DFT results

| compound | symmetry | system | theory | remark | result | measured |
|---|---|---|---|---|---|---|
| Na3Sr2CaIn3O9 | C2 | - | HSE06 hybrid DFT | - | calculated band gap 4.0 eV | - |
| NiSO4 | P2_1/m | at T = 600 K | r²SCAN+U+rVV10 | - | median free path (heat carriers) 8.8 nm; median speed (heat carriers) 2.8 km/s; median lifetime (heat carriers) 2.7 ps | - |
| Zn4V2O9 (zinc vanadium oxide) | P-3c1 | - | r2SCAN meta-GGA | - | strongest infrared line 583 cm-1; strongest infrared line's intensity 6402 km/mol; total infrared intensity 17223 km/mol; highest polar longitudinal frequency 776 cm-1 | - |
| TiSiNbGe3 | C2 | - | DFT (PBEsol) | - | formation energy -0.5 eV/atom | - |
| diamond-cubic Si | - | Si-vacancy-assisted migration of Si-site Ge, neutral charge state | CCSD(T) embedded in RPA+ | HSE06's own value at that k-point differs by 0.33 eV from that with the cell's usual sampling, so the defect's levels disperse or its state differs; The program warned of gap_may_close; The program warned of embedding_orbital_count_uncertain and gap_may_close; this method missed its lab check | migration barrier (in all three dimensions) 0.50 eV | - |
| ScAuAl2 intermetallic | Cmcm | - | r2SCAN meta-GGA | - | bulk modulus 113 GPa | - |
| wurtzite-stannite Cu2MgSiSe4(110) deposited on hexagonal AlN(10-10) | - | - | r²SCAN+rVV10 | - | work of separation 1.02 J/m²; shortest distance across 1.97 Å; interface dipole 0.92 eV | - |
| Cs2AlH5 (cesium aluminum hydride) | P4/mmm | - | DFT (PBEsol) | - | lowest optical phonon at the zone centre (negative if imaginary) 54.29 cm⁻¹; mean electronic relative permittivity 3.426; long-wavelength refractive index (mean over directions) 1.851; birefringence (extraordinary less ordinary index) 0.144 | - |
| Cs3Ce2YSe6 | C2/m | - | r²SCAN+rVV10 | - | mean Bader charge (Cs) 0.77 e; mean Bader charge (Ce) 1.82 e; mean Bader charge (Y) 1.98 e; mean Bader charge (Se) -1.32 e | - |
| SrAuBi | P-6m2 | - | r2SCAN meta-GGA | - | volume 31 Å³/atom | SrAuBi (P63/mmc): volume 28.80 Å³/atom (diffraction) |
| BaPtGa3 intermetallic | I4mm | - | DFT (PBEsol) | - | lowest optical phonon at the zone centre (negative if imaginary) 72.65 cm⁻¹ | - |
| ordered Sn3AsSe1.5S0.5 | C2/m | - | r²SCAN+rVV10 | - | band centre from the Fermi level (filled shells, As 4p) -3.22 eV; electrons per atom (filled shells, Se 4p) 4.5; band centre from the Fermi level (filled shells, Se 4p) -3.42 eV; electrons per atom (filled shells, S 3p) 4.6; band centre from the Fermi level (filled shells, S 3p) -3.66 eV | - |